First-principles data

Crystal & Space group & System & Functional & Remark & Result & lab value \\
\hline
Sr6YCr(BO3)6 & R-3 & at 300 K & r2SCAN+U & - & κ$_L$ along a 2.1 W/(m K); κ$_L$ along b 2.1 W/(m K); lattice thermal conductivity along the c axis 2.5 W/(m K) & - \\
weberite-type AlNiAg$_2$F$_7$ & - & - & r2SCAN+U & has imaginary modes & most imaginary phonon frequency -22 cm^-1; frequency of the highest phonon mode 681 cm^-1; zone-center wavenumber ν$_{LO}$ of the highest longitudinal mode 674 cm^-1 & - \\
Ca3V2Cu2P4 & P-3m1 & - & r2SCAN meta-GGA & The state that began with all its spins parallel has lost its moments, and lies 95 meV per spin above this order in r2SCAN, which is far less than parallel spins do in the model. So its spins don't follow the model, and none of these values can be relied on & MFA critical temperature T$_c$ 1240 K; Weiss temperature θ$_W$ -1350 K; energy width of the spin-wave spectrum 357 meV & - \\
Mg2Ta2O7 & P-1 & - & r2SCAN meta-GGA & - & electronic contribution to the dielectric constant 3.68; ionic dielectric constant 12.4; n 1.92; birefringence δ 0.165; normal-incidence reflectance below the band gap 0.099; electronic polarizability 15.6 Å³ per formula unit & - \\
UY$_3$Cs$_4$Te$_8$ & R-3m & - & r2SCAN+rVV10 & - & in-plane (ab) hole effective mass 5.6 m0 & - \\
PbCd2Se3 & Imm2 & - & r2SCAN meta-GGA & - & density ρ 5.759 g/cc; average nearest-neighbor distance ⟨d$_{NN}$⟩ 2.698 Å; unit-cell edge length a 4.398 Å; cell length b 13.84 Å; c 6.337 Å; average first-shell bond length around the Se site 2.713 Å & - \\
Pd$_4$La$_3$As$_4$ & Immm & - & r2SCAN meta-GGA & - & E$_{form}$ -1.19 eV per atom & - \\
CrInO$_4$ & Cmcm & u: 9.0, double counting: following, bands: r2scan, kelvin: 600 & r2SCAN+DMFT at 600 K with U = 9 eV, paramagnetic & - & calculated paramagnetic-phase band gap from dynamical mean-field theory 0.0 eV; DMFT long-time local moment along one axis in the paramagnetic state, maximum over sites 0.96 Bohr magnetons; maximum DMFT instantaneous local moment √⟨m_z²⟩ 1.77 Bohr magnetons & - \\
CdTeO$_2$F$_2$ & Cmcm & - & r2SCAN meta-GGA & - & calculated E$_{gap}$ 4.05 eV & - \\
GGG (Ga$_5$Gd$_3$O$_{12}$) & - & - & r2SCAN meta-GGA & without LO-TO splitting & maximum zone-center phonon frequency (no LO-TO splitting) 735 cm^-1 & highest zone-centre phonon = 740.4 cm⁻¹ (295 K, Raman) \\
CaCu3HfTc3O12 & P1 & - & r2SCAN+U & - & energy gain of the lowest magnetic state found (collinear or noncollinear) over the trial's own order 0.0 meV per magnetic atom; energy lowering due to spin noncollinearity with the structure frozen 0.0 meV per magnetic atom; energy gain of noncollinear order over the lowest collinear state 0.0 meV per magnetic atom; energy gain of noncoplanar order over the lowest coplanar or collinear state 0.0 meV per magnetic atom; net magnetization after relaxing the spin orientations 0.00 T; m$_{net}$ per magnetic atom (spins free to rotate) 0.00 Bohr magnetons & - \\
Cr$_4$Se$_3$S$_3$ & R3 & - & r2SCAN meta-GGA & - & elastic stiffness constant C$_{15}$ 5.2 GPa & - \\
CuV$_3$ & Pm-3m & - & PET-OMAD-S (machine-learned potential) & without LO-TO splitting & maximum zone-center phonon frequency (no LO-TO splitting) 298 cm^-1 & - \\
Mg2ZnCdSn2O8 & Imm2 & - & DFT (PBEsol) & without LO-TO splitting & maximum zone-center phonon frequency (no LO-TO splitting) 665 cm^-1 & - \\
AlInGa2PSb3 & Pm & - & MACE-MPA-0 (machine-learned potential) & - & G$_{VRH}$ 23.95 GPa; Young's modulus (Voigt–Reuss–Hill average) 61.83 GPa; Γ-point frequency of the computational cell's topmost phonon branch 369.9 cm^-1; ΔH$_{mix}$ relative to In$_2$Ga$_2$PSb$_3$ (Amm2) and Al$_2$Ga$_2$PSb$_3$ (Amm2) 7.749 meV atom⁻¹; Poisson's ratio (Hill) 0.291; empirically estimated Vickers hardness 3.617 GPa & - \\
Y2Pd5Ag & I4/mmm & - & r2SCAN meta-GGA & - & imaginary part of the dielectric constant due to interband transitions at 0.5 eV 3.8; imaginary part of the dielectric constant due to interband transitions at 0.75 eV 1.5; imaginary part of the dielectric constant due to interband transitions at 1 eV 3.7; imaginary part of the dielectric constant due to interband transitions at 1.25 eV 5.7; imaginary part of the dielectric constant due to interband transitions at 1.5 eV 19; imaginary part of the dielectric constant due to interband transitions at 2 eV 25 & - \\